Calculated properties

PET-MAD-S 1.6 (machine-learned potential) predicts that Ti2ZnN [P63/mmc] (+1% biaxial strain in the (0001) plane) has a mean atomic volume of 13.0 A^3/atom. r²SCAN+U predicts that FeSrF5 [P21/c, monoclinic] has a mean atomic volume of 13.4 A^3/atom. Experiment gives it a volume of 13.46 Å³/atom (diffraction). DFT-r2SCAN gives CuP4 [P21/c] a mean atomic volume of 16.8 A^3/atom. SCAN+rVV10 gives SnGe7Te4 [Cm, monoclinic] a mean atomic volume of 28.3 A^3/atom. DFT-r2SCAN gives NaCdAs [Pnma] a mean atomic volume of 22.6 A^3/atom. In experiments on NaCdAs (Pnma), the volume is 22.71 Å³/atom (diffraction). DFT-HSE06 predicts that AuCu3-type Al3Pu has a mean atomic volume of 19.4 A^3/atom. DFT-r2SCAN predicts that Ca3MgCu2 [C2/m] has a mean atomic volume of 28.2 A^3/atom. DFT-PBEsol gives AlCaCuSe3 [Cm, monoclinic] a mean atomic volume of 24.9 A^3/atom. DFT-PBEsol gives ZrNaPO5 [C2/c, monoclinic] (under biaxial strain of +1.2% in the (001) plane) a mean atomic volume of 13.0 A^3/atom. DFT-r2SCAN predicts that Au5Ru3 [P4/mmm, tetragonal] has a mean atomic volume of 17.5 A^3/atom. DFT-r2SCAN gives Hg2SnPbAs4 [I-42m] a mean atomic volume of 29.3 A^3/atom. DFT-r2SCAN predicts that Cu3GaS6 [Cmmm] (remark: doubtful: it relaxed to a cell whose proportions differ from the given one's by over 8%) has a mean atomic volume of 18.1 A^3/atom. DFT-PBEsol predicts that Hf4SiC2S [P-6m2, hexagonal] has a mean atomic volume of 14.8 A^3/atom. DFT-PBEsol gives Zr3HfCN2 [Imm2, orthorhombic] a mean atomic volume of 13.7 A^3/atom. r²SCAN+rVV10 predicts that NaGeS [P-3m1, trigonal] has a mean atomic volume of 24.3 A^3/atom. r²SCAN+SOC gives InIrCa2N [P4/mmm, tetragonal] a mean atomic volume of 19.8 A^3/atom. DFT-HSE06 gives CaSrSe4 [C2, monoclinic] a mean atomic volume of 27.7 A^3/atom. optPBE-vdW predicts that ZnMg5O6 [P-4m2, tetragonal] (at 3 GPa) has a mean atomic volume of 14.5 A^3/atom. PET-MAD-S 1.6+D3(BJ) (machine-learned potential) predicts that GaHgCl4 [P-1, triclinic] has a mean atomic volume of 26.9 A^3/atom. DFT-r2SCAN gives Zn4Ni15Sb [P4/mmm, tetragonal] a mean atomic volume of 11.3 A^3/atom. DFT-r2SCAN gives Cu3MoS4 [P-43m] a mean atomic volume of 20.2 A^3/atom. DFT-PBEsol predicts that GeSiO4 [P-421m, tetragonal] (under biaxial strain of -0.8% in the (001) plane) has a mean atomic volume of 8.6 A^3/atom. DFT-r2SCAN predicts that NiSi [P63/mmc, hexagonal] has a mean atomic volume of 12.5 A^3/atom. When NiSi (Pnma) is measured, the volume is 12.15 Å³/atom (diffraction). DFT-r2SCAN gives Ni2ZrP2 [I4/mmm, tetragonal] a mean atomic volume of 12.9 A^3/atom. DFT-r2SCAN gives Pd2GeSb [P21/c, monoclinic] a mean atomic volume of 18.4 A^3/atom. r²SCAN+U predicts that InNiNa2O4 [P2/m, monoclinic] has a mean atomic volume of 11.2 A^3/atom. DFT-PBEsol predicts that IrCo5Ti6 [Immm, orthorhombic] (uniaxial strain ε = +1% along [010]) has a mean atomic volume of 13.1 A^3/atom. DFT-r2SCAN gives CoVAs [Pnma, orthorhombic] a mean atomic volume of 12.9 A^3/atom. DFT-r2SCAN gives Nb2Ti3CN4 [R-3m, rhombohedral] a mean atomic volume of 10.1 A^3/atom. DFT-r2SCAN gives AlCsTe2 [C2/c, monoclinic] a mean atomic volume of 40.3 A^3/atom. r²SCAN+rVV10 predicts that Sb3AsO6 [R-3m, rhombohedral] has a mean atomic volume of 16.8 A^3/atom. DFT-r2SCAN gives Ga4Cu4Sc3 [Immm, orthorhombic] a mean atomic volume of 16.0 A^3/atom.